DFT results

HSE06 hybrid DFT gives Ga2MoO6 (gallium molybdenum oxide) (space group P42/mnm) a calculated lowest direct bandgap of 2.00 eV.
HSE06 hybrid DFT gives Al(OH)3 (space group P212121) a calculated lowest direct bandgap of 8.01 eV.
HSE06 hybrid DFT predicts that LiTlPdF6 (lithium thallium palladium fluoride) (space group P42nm) has a calculated lowest direct bandgap of 3.31 eV.
HSE06 hybrid DFT predicts that B2BaO6Pb2 (space group P-3) has a calculated lowest direct bandgap of 4.43 eV, a calculated Eg^SOC of 4.22 eV and a calculated direct band gap with SOC of 4.39 eV.
HSE06 hybrid DFT predicts that TaIBr3 (space group Immm) has a calculated lowest direct bandgap of 1.89 eV, a calculated Eg^SOC of 1.79 eV and a calculated direct band gap with SOC of 1.79 eV.
HSE06 hybrid DFT predicts that β-Na2S2 (space group P63/mmc) has a calculated lowest direct bandgap of 2.39 eV.
r2SCAN+rVV10 predicts that F5Sb (space group I4/m) has a calculated lowest direct bandgap of 5.11 eV and a calculated Eg^SOC of 4.75 eV.
HSE06 hybrid DFT predicts that perovskite KNiF3 (space group Pm-3m) has a calculated lowest direct bandgap of 6.19 eV and a calculated density of 3.93 g/cm³. Experimentally, it has a band gap of 6.2 eV (cubic perovskite, approximate value) and a density of 3.99 g/cm³ (perovskite).
HSE06 hybrid DFT gives KScO2 (potassium scandium oxide) (space group Pna21) a calculated lowest direct bandgap of 5.15 eV.
HSE06 hybrid DFT gives orthorhombic antiperovskite Ba3OSi a calculated lowest direct bandgap of 0.67 eV and a calculated Eg^SOC of 0.66 eV. In the lab, it shows a band gap of 0.62 eV (orthorhombic inverse perovskite, ceramic, 300 K, diffuse reflectance).
HSE06 hybrid DFT gives IO8PaS2 (space group P-3m1) a calculated lowest direct bandgap of 1.78 eV, a calculated Eg^SOC of 1.34 eV and a calculated direct band gap with SOC of 1.34 eV.
HSE06 hybrid DFT predicts that AsSi (space group R3m) has a calculated lowest direct bandgap of 2.58 eV. Experimentally, AsSi (C2/m) has a band gap of 1.45 eV (powder, diffuse reflectance).
HSE06 hybrid DFT predicts that Fe2PSe3 (space group Pm) has a calculated lowest direct bandgap of 0.54 eV.
HSE06 hybrid DFT predicts that SrReF6 (strontium rhenium fluoride) (space group Fm-3m) has a calculated lowest direct bandgap of 4.19 eV.
HSE06 hybrid DFT predicts that KNi3AlSi3O10(OH)2 (space group P1) has a calculated lowest direct bandgap of 4.56 eV.
HSE06 hybrid DFT gives CuInTe2 (space group I-42d) a calculated lowest direct bandgap of 1.02 eV. When it is measured, the band gap is 0.98 eV.
HSE06 hybrid DFT gives As2Cs2O8Zr (space group P-3) a calculated lowest direct bandgap of 6.10 eV and a calculated Eg^SOC of 6.09 eV.
HSE06 hybrid DFT gives CaGe2O5 (space group Pbcn) a calculated lowest direct bandgap of 4.36 eV.
DD-r2SCANH with spin-orbit coupling predicts that Rb2AgVS4 (rubidium silver vanadium sulfide) (space group Fddd) (lattice parameters and atomic positions from r2SCAN+rVV10) has a calculated lowest direct bandgap of 3.25 eV.
HSE06 hybrid DFT predicts that Sr9Cu2Zn4O14 (strontium copper zinc oxide) (space group C2/m) has a calculated lowest direct bandgap of 3.68 eV.
r2SCAN+rVV10 predicts that LiTlSnTe2 (lithium thallium tin telluride) (space group C2/m) has a calculated lowest direct bandgap of 1.03 eV and a calculated Eg^SOC of 0.52 eV.
HSE06 hybrid DFT predicts that O4PTlZn (space group P21) has a calculated lowest direct bandgap of 5.21 eV, a calculated Eg^SOC of 4.86 eV and a calculated direct band gap with SOC of 5.00 eV.
HSE06 hybrid DFT gives FrAlF4·2H2O (space group C2/c) a calculated lowest direct bandgap of 8.31 eV, a calculated Eg^SOC of 8.15 eV and a calculated direct band gap with SOC of 8.27 eV.
HSE06 hybrid DFT gives Ag3O4P (space group Pmn21) a calculated lowest direct bandgap of 2.40 eV and a calculated Eg^SOC of 1.78 eV.
HSE06 hybrid DFT predicts that Bi2H4Mg3O10 (space group Cm) has a calculated lowest direct bandgap of 2.81 eV.
r2SCAN+U gives FK5Ni2O4 (space group P4/nmm) a calculated lowest direct bandgap of 2.74 eV.
HSE06 hybrid DFT gives BeCN2 (space group I-42d) a calculated lowest direct bandgap of 5.81 eV.
HSE06 hybrid DFT predicts that C16H22CdN4O8 (space group P-1) has a calculated lowest direct bandgap of 3.27 eV and a calculated Eg^SOC of 3.18 eV.
HSE06 hybrid DFT predicts that C18H18CoN4O6 (space group P-1) has a calculated lowest direct bandgap of 3.17 eV.
r2SCAN+U predicts that BaMnWO6 (barium manganese tungsten oxide) (space group P312) has a calculated lowest direct bandgap of 2.55 eV and a calculated Eg^SOC of 2.53 eV.
HSE06 hybrid DFT gives Cs4AgAuP2 (cesium silver gold phosphide) (space group C2/m) a calculated lowest direct bandgap of 1.45 eV, a calculated Eg^SOC of 1.39 eV and a calculated direct band gap with SOC of 1.42 eV.
HSE06 hybrid DFT predicts that NaAu3HfTe4 (sodium gold hafnium telluride) (space group P-43m) has a calculated lowest direct bandgap of 1.66 eV, a calculated Eg^SOC of 1.32 eV and a calculated direct band gap with SOC of 1.59 eV.